Calculated properties

Crystal & Space group & Case & Method & Remark & Result & measured \\
\hline
tetragonal MnNiIr$_{6}$ & P4/mmm, tetragonal & - & r²SCAN & - & states at the Fermi level 0.87 per eV per atom & - \\
F-43m GaAs(110) on Fdd2 Ba3P4(010) & - & - & r²SCAN+rVV10 with HSE06 band edges & - & valence offset (film less substrate) -0.366 eV; conduction offset (film less substrate) -0.131 eV & - \\
tetragonal MgMnO$_{2}$ & I-42d, tetragonal & - & r²SCAN+U & - & shear modulus 39 GPa; Young's modulus 105 GPa & - \\
monoclinic Ni$_{4}$Ge$_{3}$As$_{9}$ & Cm, monoclinic & - & r²SCAN & - & electrons per atom (filled shells, Ni 3d) 8.8; band centre from the Fermi level (filled shells, Ni 3d) -2.96 eV; electrons per atom (filled shells, Ge 4s) 1.5; band centre from the Fermi level (filled shells, Ge 4s) -8.29 eV; electrons per atom (filled shells, Ge 4p) 2.7; band centre from the Fermi level (filled shells, Ge 4p) -3.39 eV & - \\
C5H12CdCl3N & Cc & - & r²SCAN+rVV10 and r²SCAN & signs depend on the cell's orientation & piezoelectric strain coefficient (d11) 1.8 pC/N; piezoelectric strain coefficient (d12) 0.7 pC/N; piezoelectric strain coefficient (d13) -1.5 pC/N; piezoelectric strain coefficient (d15) 2.5 pC/N; piezoelectric strain coefficient (d24) 2.7 pC/N; piezoelectric strain coefficient (d26) 1.7 pC/N & - \\
tetragonal VNiRh$_{2}$ & P4/mmm, tetragonal & - & r²SCAN with spin–orbit coupling & - & orbital moments (spins along c, V) -0.006 μB; orbital moments (spins along c, Ni) 0.032 μB; orbital moments (spins along a, V) -0.011 μB & - \\
tetragonal SrZn$_{2}$AlSi & I4mm, tetragonal & (100) surface plane, 4.2 Å film & r²SCAN+D3(BJ) & - & density of states within about 0.2 eV of the Fermi level 0.405 states/eV per atom & - \\
tetragonal MoPt$_{5}$Cu$_{4}$ & P4/mmm, tetragonal & (110) surface plane, 5.8 Å film & HSE06 & - & density of states within about 0.2 eV of the Fermi level 0.471 states/eV per atom & - \\
monoclinic C$_{12}$H$_{10}$Br$_{6}$CuN$_{2}$O$_{2}$ & P2$_{1}$/c, monoclinic & - & r²SCAN+rVV10 & - & mean Bader basin volume (N) 14.5 Å³; mean Bader basin volume (H) 4.9 Å³; mean Bader basin volume (Cu) 11.5 Å³; mean Bader basin volume (C) 10.1 Å³; mean Bader basin volume (O) 13.8 Å³; mean Bader basin volume (Br) 36.6 Å³ & - \\
rhombohedral barium hexafluorotitanate & R-3, rhombohedral & - & r²SCAN & - & electron density of states mass 39 m_e; effective density of conduction states at 300 K 6.1e+21 per cm³; distance to the next conduction band 0.00 eV; hole mass 9.8 m_e; hole density of states mass 29 m_e; effective density of valence states at 300 K 3.9e+21 per cm³ & - \\
monoclinic Pb$_{2}$Ti$_{4}$O$_{9}$F$_{2}$ & C2/m, monoclinic & at 300 K & r²SCAN & - & lattice thermal conductivity within one 100 nm grain (a) 1.5 W/(m K); lattice thermal conductivity within one 100 nm grain (b) 2.7 W/(m K); lattice thermal conductivity within one 100 nm grain (c) 1.6 W/(m K) & - \\
rhombohedral CaPdAlGe & R3m, rhombohedral & - & AM05 & - & density of states within about 0.2 eV of the Fermi level 0.519 states/eV per atom; mean Fermi velocity 5.058 10⁵ m/s & - \\
bcc W(110) on hexagonal Re(10-10) & - & - & r²SCAN+rVV10 & - & work of separation 5.92 J/m²; shortest distance across 2.46 Å; contact potential 0.237 eV & - \\
SrRuIrP2 & I-4m2 & - & r²SCAN & - & mean Bader charge (Sr) 1.46 e; mean Bader charge (Ru) -0.06 e; mean Bader charge (Ir) -0.54 e; mean Bader charge (P) -0.43 e & - \\
tetragonal Ca$_{4}$ZnGa & P4/mmm, tetragonal & - & r²SCAN & - & states at the Fermi level per eV per atom of its element (Ca 3d) 0.60; states at the Fermi level per eV per atom of its element (Zn 3d) 0.008; states at the Fermi level per eV per atom of its element (Ga 4s) 0.038; states at the Fermi level per eV per atom of its element (Ga 4p) 0.54 & - \\
Cs3Ca2At2Br5 & I4/mmm & - & r²SCAN & - & r2SCAN gap without the coupling 4.36 eV & - \\
orthorhombic Co$_{4}$Cr$_{2}$O$_{9}$ & Pbcn, orthorhombic & (100) surface plane & r²SCAN & - & surface ionization energy 5.50 eV & - \\
tetragonal Sc$_{3}$AgAl$_{2}$ & P4/mmm, tetragonal & - & r²SCAN & - & states at the Fermi level per eV per atom of its element (Sc 3d) 1.00; states at the Fermi level per eV per atom of its element (Ag 4d) 0.11; states at the Fermi level per eV per atom of its element (Al 3p) 0.21 & - \\
orthorhombic LaMgGa & Pnma, orthorhombic & - & r²SCAN & - & nearest neighbours (Mg–Ga) 2.82 Å; nearest neighbours (La–Ga) 3.24 Å & - \\
rhombohedral Sr$_{2}$Ca$_{2}$La$_{4}$In$_{7}$Sn & R-3m, rhombohedral & far pair & r²SCAN+SOC & doubtful: it includes the strain energy of another functional's geometry & interaction energy of the pair (negative for attraction) -0.049 eV & - \\
trigonal LaPtI & P-3m1, trigonal & - & rev-vdW-DF2 & - & volume 33.1 Å³/atom & - \\
RbNbS3 & Cmc21 & - & r²SCAN+rVV10 & - & energy above hull 15 meV/atom; cohesive energy 4.65 eV/atom; density 3.42 g/cm³ & - \\
BaMgF4 & Cmc21 & - & BLYP & - & static dielectric constant 12.9 & BaMgF4 (Cmc21): static permittivity 10 (film) \\
monoclinic Eu$_{3}$Al$_{2}$Ge$_{4}$ & C2/m, monoclinic & - & r²SCAN & - & electrons per atom (filled shells, Ge 4s) 1.3; band centre from the Fermi level (filled shells, Ge 4s) -8.76 eV; electrons per atom (filled shells, Ge 4p) 2.9; band centre from the Fermi level (filled shells, Ge 4p) -2.80 eV & - \\
amorphous Se$_{0.4}$Si$_{0.28}$Ge$_{0.19}$S$_{0.13}$ & - & - & r²SCAN & a learned potential made the glass & static dielectric constant 9.598 & - \\
monoclinic Ba$_{4}$AsPI$_{2}$ & P2/m, monoclinic & - & r²SCAN+rVV10 & - & mean Bader charge (Ba) 1.36 e; mean Bader charge (As) -1.87 e; mean Bader charge (P) -1.91 e; mean Bader charge (I) -0.82 e & - \\
triclinic LaBi$_{7}$Ti$_{6}$O$_{24}$ & P1, triclinic & - & r²SCAN & - & electron effective mass 1.40 m_e & - \\
monoclinic ScIrCl$_{6}$ & C2, monoclinic & - & r²SCAN with spin–orbit coupling & - & valence spin splitting 52 meV; conduction spin splitting 35 meV & - \\
Imm2 Cu2GeTe3(101) on R-3m Bi2Te2S(0001) & - & - & r²SCAN+rVV10 & - & shortest distance across 2.65 Å & - \\
monoclinic C$_{8}$H$_{10}$K$_{4}$O$_{13}$ & C2, monoclinic & holes & r²SCAN with spin–orbit coupling & The holes are so heavy that they may hop rather than move in bands, which the calculation assumes & Seebeck coefficient at 300 K (doping 1e+18 per cm³) 711 μV/K; Seebeck coefficient at 300 K (doping 1e+19 per cm³) 512 μV/K; Seebeck coefficient at 300 K (doping 1e+20 per cm³) 314 μV/K; Seebeck coefficient at 300 K (doping 1e+21 per cm³) 117 μV/K & - \\
BaTeF6 & Fdd2 & (010) surface, ending in F over F, from the bulk band edges & HSE06 & - & surface electron affinity 2.49 eV & - \\
tetragonal ZrNi$_{2}$Si$_{2}$ & I4/mmm, tetragonal & +1% biaxial strain in the (100) plane & r²SCAN & - & lattice constant c 9.738 Å; density 6.414 g/cm³; mean distance to the nearest neighbour 2.386 Å; shortest distance from Si to its first shell of neighbours 2.258 Å; longest distance from Si to its first shell of neighbours 2.343 Å; strain normal to the (100) plane -0.897 % & unstrained ZrNi2Si2 (I4/mmm): a = 3.75, c = 9.68 Å (diffraction) \\